Within r2SCAN, the (110) surface plane of Ru2Bi2O7 pyrochlore (top layer BiRuO3, then 2 O) is found to have a work function of 3.75 eV.

monoclinic NbTaSi2N6 (Cm, No. 8) was studied in r2SCAN, where its energy of formation equals -1.07 eV/atom.

Within r²SCAN+rVV10 with HSE06 band edges, a fluorine substitutional on sulfur in tetragonal SnInNaS4 (I-4, No. 82) (remark: further charges may be stable) is found to have a zero phonon line (hole capture at charge -1) of 2.02 eV, a relaxation energy (hole capture at charge -1) of 1.33 eV, an emission peak if radiative (hole capture at charge -1) of 0.69 eV and an emission width at 300 K (hole capture at charge -1) of 0.62 eV.

Within r²SCAN+rVV10, Fm-3m Pt(100) on I-42d CdSiAs2(110) (remark: this method failed a lab check: work of separation) is found to have a work of separation of 3.46 J/m².

Within r2SCAN, the Zr 3d core level of Hf3ZrO8 (P1) (reference: zirconium, in space group 194) is found to have a binding energy from the valence band top of 179.76 eV, a binding energy shift of 0.96 eV, an initial state part of the shift of -1.16 eV and a screening part of the shift of 2.12 eV.

Electrons in U2SiO8·2H2O (Fddd) was studied in HSE06 + SOC (remark: The electrons are so heavy that they may hop rather than move in bands, which the calculation assumes), where its highest power factor over relaxation time (300 K) equals 5.0 ×10¹⁰ W/(m K² s), its highest power factor over relaxation time (600 K) equals 5.6 ×10¹⁰ W/(m K² s) and its highest power factor over relaxation time (900 K) equals 4.8 ×10¹⁰ W/(m K² s).

Within r²SCAN+rVV10, orthorhombic Sn2MnTe3 (Pnma, No. 62) is found to have a sizes of spin moments (with spin-orbit coupling, Mn) of 4.27 μB.

Within r2SCAN, trigonal Nb5Cs3O14 (P31m, No. 157) is found to have an energy above hull of 68 meV/atom, a cohesive energy of 6.11 eV/atom and a density of 4.25 g/cm³.

Within r2SCAN, iridium-193 Mössbauer spectra of rhombohedral IrSr6Ba8 (R-3, No. 148) is found to have an isomer shift against Ir metal (Ir) of 3.21 mm/s.

Within PBEsol, orthorhombic SiGe (Fmmm, No. 69) (P = 1 GPa) is found to have a lowest optical phonon at the zone centre (negative if imaginary) of 99.61 cm⁻¹.

Within r²SCAN+D3(BJ), orthorhombic Sc4Se3SCl4 (Fmm2, No. 42) (+1% biaxial strain parallel to (001)) is found to have a longest distance from S to its first shell of neighbours of 2.622 Å and a strain normal to the (001) plane of -0.546 %.

Te vacancy in AgMg2AlTe4 (I-42m) was studied in r²SCAN+rVV10 with HSE06 band edges, where its emission width at 300 K (hole capture at charge -1) equals 0.33 eV.

Within HSEsol, CaAlO(BO3) (Ccc2) is found to have a net moment of 0.00 μB/atom.

Within r2SCAN, tetragonal Al5NiMnZr (I4mm, No. 107) is found to have a reflectance (450 nm) of 49 %, a reflectance (550 nm) of 51 %, a reflectance (633 nm) of 55 % and a reflectance (650 nm) of 55 %.

orthorhombic Bi2CdBa2 (Ibam, No. 72) was studied in r²SCAN+rVV10, where its electrons per atom (filled shells, Ba 5p) equals 6.0, its band centre from the valence band top (filled shells, Ba 5p) equals -13.95 eV, its electrons per atom (filled shells, Cd 4d) equals 10, its band centre from the valence band top (filled shells, Cd 4d) equals -9.11 eV, its electrons per atom (filled shells, Bi 6s) equals 1.9 and its band centre from the valence band top (filled shells, Bi 6s) equals -10.30 eV.

orthorhombic BePbF4 (Pnma, No. 62) was studied in r²SCAN+rVV10, where its mean electron mass equals 0.80 m_e.

Within PBEsol, orthorhombic AlIn4P4As (Imm2, No. 44) (+3% biaxial strain parallel to (010)) is found to have a volume of 25.8 Å³/atom.

Mo2N (001)/BaZnF4 (010) was studied in r²SCAN+rVV10, where its shortest distance across equals 2.25 Å and its interface dipole equals 1.28 eV.

2H-MoSSe was studied in r²SCAN+rVV10, where its volume equals 19.1 Å³/atom.

Within r2SCAN, rhombohedral Zn3Fe5 (R-3m, No. 166) is found to have a density of 8.00 g/cm³, an energy above competing phases of 57 meV/atom, a cohesive energy of 3.43 eV/atom and a states at Fermi level of 0.37 per eV per atom.

Within r²SCAN+rVV10, monoclinic Ba2SbAs (Cm, No. 8) is found to have an elastic constant (C44) of 23.4 GPa, an elastic constant (C55) of 19.5 GPa, an elastic constant (C66) of 11.1 GPa, an elastic constant (C15) of 6.4 GPa, an elastic constant (C25) of -5.9 GPa and an elastic constant (C35) of 0.1 GPa.

orthorhombic ReY2B6 (Pbam, No. 55) was studied in r2SCAN, where its volume equals 10.8 Å³/atom. Measurements on ReY2B6 (Pbam) find a volume of 10.81 Å³/atom (diffraction).

Within r2SCAN, Cu2Sb-type AlMnGe is found to have a density of 5.74 g/cm³, an energy above competing phases of 24 meV/atom and a states at Fermi level of 0.30 per eV per atom. As measured, it has a density of 5.65 g/cm³ (tetragonal).

tetragonal Pa2Rb3H2O5 (I4/mmm, No. 139) was studied in r2SCAN, where its spin polarisation of current equals 100 %.